K3PtO2 [C2/m]; r2SCAN meta-GGA; energy of formation -1.09 eV per atom
K2LaAu2Se2 [R-3m]; r2SCAN meta-GGA; highest plasma frequency of any direction 3.25 eV; Fermi velocity 11.28 10⁵ m/s
LiNi₃Si₂O₈ [R3̄m, No. 166]; r²SCAN+U; net moment 0.36 μB per atom
WSiC₂ [P4̄m2, No. 115]; SevenNet-0 (machine-learned potential); energy of formation 0.22 eV per atom
SnSi3 [P-4m2]; GGA-PBEsol; elastic constant C44 55.67 GPa; Poisson's ratio (Hill average) 0.249; Vickers hardness (empirical estimate) 6.910 GPa; longitudinal speed of sound in a polycrystal 6.138 km/s; transverse speed of sound in a polycrystal 3.549 km/s; elastic Debye temperature 411.3 K
NaCl-type AgCl; PBE+D3(BJ); hole mass (harmonic mean over directions) 0.692 m_e
SnGeS₂Se₂, atomically thin sheet; GGA-PBE; calculated band gap 0.45 eV
NaMg₄AlP₄ [P3̄m1, No. 164]; LAK; volume 20.1 Å³ per atom
YCuSe₂ [P3m1, No. 156]; r2SCAN meta-GGA; net moment 0.00 μB per atom
rock-salt PbSe; GFN1-xTB (tight binding); volume 26.0 Å³ per atom [expt.: volume 28.71 Å³/atom (diffraction)]
LaRhIn₅ [P4/mmm, No. 123]; r2SCAN meta-GGA; volume 24.2 Å³ per atom
KBiO₂ [Fdd2, No. 43]; r²SCAN+rVV10; calculated band gap 2.97 eV